MgSnB2O6 (R-3, hexagonal axes, 30 atoms per cell, diffraction) by measurement -> unit cell volume 286.5 Å³, or 9.55 Å³ per atom
SmGaSb2 (C2221, 16 atoms per cell, single crystal, single-crystal X-ray diffraction) by measurement -> unit cell volume 412.4 Å³, or 25.77 Å³ per atom
Rb2KVF6 (elpasolite, Fm-3m, 40 atoms per cell, powder diffraction) by measurement -> unit cell volume 694.3 Å³, or 17.36 Å³ per atom
SmF3 (tysonite type, P-3c1, Z = 6, powder, Guinier X-ray diffraction) by measurement -> unit cell volume 298.1 Å³, or 12.42 Å³ per atom